Crystal	Space group	System	Functional	Result	experimental value
Ni2In-type Mg2Sn	P63/mmc	-	GGA-PBEsol	lowest optical phonon frequency at Γ (imaginary shown as negative) 30.77 1/cm; mean coefficient of linear thermal expansion at T = 300 K 28.29 ×10⁻⁶ K⁻¹; heat-capacity-weighted average of the mode Grüneisen parameters at 300 K 2.227; C_p(300 K) 76.44 J/(mol K); standard entropy at 298.15 K 120.33 J/(mol K)	Mg2Sn (Fm-3m): linear thermal expansion coefficient 15 10⁻⁶/K (293 K), Grüneisen parameter 1.27 (high-temperature value, thermal expansion), heat capacity 72.5 J/(mol K) (300 K), standard entropy 24.25 cal/(mol K) (298 K)
α-cristobalite SiO2	P41212	-	GGA-PBEsol	lowest optical phonon frequency at Γ (imaginary shown as negative) 45.24 1/cm; mean coefficient of linear thermal expansion at T = 300 K 28.05 ×10⁻⁶ K⁻¹; heat-capacity-weighted average of the mode Grüneisen parameters at 300 K 0.624; C_p(300 K) 46.11 J/(mol K); standard entropy at 298.15 K 47.31 J/(mol K)	linear thermal expansion coefficient 12.5 10⁻⁶/K (α-cristobalite, 293 to 373 K), heat capacity 44.2 J/(mol K) (α-cristobalite), standard entropy 43.4 J/(mol K) (α-cristobalite, 298 K); SiO2 (α-quartz, P3121): Grüneisen parameter 0.69 (single crystal, 298 K)
hexagonal lithium antimonide (Li3Sb)	P6₃/mmc	-	PET-OMAD-S (machine-learned potential)	lowest optical phonon frequency at Γ (imaginary shown as negative) 51.77 1/cm; mean coefficient of linear thermal expansion at T = 300 K 32.30 ×10⁻⁶ K⁻¹; linear thermal expansion coefficient perpendicular to the c axis at 300 K -15.49 ×10⁻⁶ K⁻¹; α_c at 300 K 127.9 ×10⁻⁶ K⁻¹; heat-capacity-weighted average of the mode Grüneisen parameters at 300 K 1.453; C_p(300 K) 91.64 J/(mol K)	-
K2NiF4-type barium orthostannate (Ba2SnO4)	-	-	GGA-PBEsol	lowest optical phonon frequency at Γ (imaginary shown as negative) 86.70 1/cm; mean coefficient of linear thermal expansion at T = 300 K 11.01 ×10⁻⁶ K⁻¹; heat-capacity-weighted average of the mode Grüneisen parameters at 300 K 1.655; C_p(300 K) 152.25 J/(mol K); standard entropy at 298.15 K 195.16 J/(mol K)	-
half-Heusler BiNiY	-	-	GGA-PBEsol	lowest optical phonon frequency at Γ (imaginary shown as negative) 152.5 1/cm; mean coefficient of linear thermal expansion at T = 300 K 11.39 ×10⁻⁶ K⁻¹; heat-capacity-weighted average of the mode Grüneisen parameters at 300 K 1.684; C_p(300 K) 73.20 J/(mol K); standard entropy at 298.15 K 112.08 J/(mol K)	-
matlockite PbFCl	-	-	GGA-PBEsol	lowest optical phonon frequency at Γ (imaginary shown as negative) 45.25 1/cm; mean coefficient of linear thermal expansion at T = 300 K 28.67 ×10⁻⁶ K⁻¹; linear thermal expansion coefficient perpendicular to the c axis at 300 K 30.45 ×10⁻⁶ K⁻¹; α_c at 300 K 25.11 ×10⁻⁶ K⁻¹; heat-capacity-weighted average of the mode Grüneisen parameters at 300 K 2.456; C_p(300 K) 75.99 J/(mol K)	-
ordered In₀.₅Al₀.₅Sb	P4̄m2	-	PET-OMAD-S (machine-learned potential)	lowest optical phonon frequency at Γ (imaginary shown as negative) 51.79 1/cm; mean coefficient of linear thermal expansion at T = 300 K -0.064 ×10⁻⁶ K⁻¹; heat-capacity-weighted average of the mode Grüneisen parameters at 300 K -0.007; C_p(300 K) 47.06 J/(mol K); standard entropy at 298.15 K 77.40 J/(mol K)	-
BeCl₂ (beryllium chloride)	P3₁21	-	GGA-PBEsol	lowest optical phonon frequency at Γ (imaginary shown as negative) 51.17 1/cm; linear thermal expansion coefficient perpendicular to the c axis at 300 K 30.76 ×10⁻⁶ K⁻¹; heat-capacity-weighted average of the mode Grüneisen parameters at 300 K 0.866; C_p(300 K) 62.94 J/(mol K); standard entropy at 298.15 K 80.64 J/(mol K)	BeCl2 (α, orthorhombic): standard entropy 83 J/(mol K); BeCl2 (β): heat capacity 14.92 cal/(mol K) (298 K)
cubic SrF2	Fm-3m	at 12 GPa	GGA-PBEsol	lowest optical phonon frequency at Γ (imaginary shown as negative) 285.0 1/cm; mean coefficient of linear thermal expansion at T = 300 K 9.121 ×10⁻⁶ K⁻¹; heat-capacity-weighted average of the mode Grüneisen parameters at 300 K 1.344; C_p(300 K) 65.70 J/(mol K); standard entropy at 298.15 K 70.20 J/(mol K)	SrF2 (CaF2 structure, Fm-3m) at ambient pressure: Grüneisen parameter 1.62 (thermodynamic); SrF2 (Fm-3m) at ambient pressure: heat capacity 70 J/(mol K) (298 K), standard entropy 82.13 J/(mol K) (298 K); SrF2 (fluorite, Fm-3m) at ambient pressure: linear thermal expansion coefficient 17.9 10⁻⁶/K (293 K)
BiNaSe₂	R3̄m	-	GGA-PBEsol	lowest optical phonon frequency at Γ (imaginary shown as negative) 78.93 1/cm; mean coefficient of linear thermal expansion at T = 300 K 20.84 ×10⁻⁶ K⁻¹; heat-capacity-weighted average of the mode Grüneisen parameters at 300 K 1.509; C_p(300 K) 100.00 J/(mol K); standard entropy at 298.15 K 172.84 J/(mol K)	-
Ba₂Si (dibarium silicide)	Pnma	-	PET-OMAD-S (machine-learned potential)	lowest optical phonon frequency at Γ (imaginary shown as negative) 40.26 1/cm; mean coefficient of linear thermal expansion at T = 300 K 18.64 ×10⁻⁶ K⁻¹; heat-capacity-weighted average of the mode Grüneisen parameters at 300 K 1.157; C_p(300 K) 74.31 J/(mol K); standard entropy at 298.15 K 141.15 J/(mol K)	-
ε-ZrH2	I4/mmm	-	GGA-PBEsol	lowest optical phonon frequency at Γ (imaginary shown as negative) 1069 1/cm; mean coefficient of linear thermal expansion at T = 300 K 5.317 ×10⁻⁶ K⁻¹; heat-capacity-weighted average of the mode Grüneisen parameters at 300 K 1.212; C_p(300 K) 29.667 J/(mol K); standard entropy at 298.15 K 33.93 J/(mol K)	linear thermal expansion coefficient 9.3 10⁻⁶/K (polycrystal, 297 to 573 K, X-ray diffraction), heat capacity 31 J/(mol K) (single crystal, 298 K), standard entropy 35.02 J/(mol K) (298 K)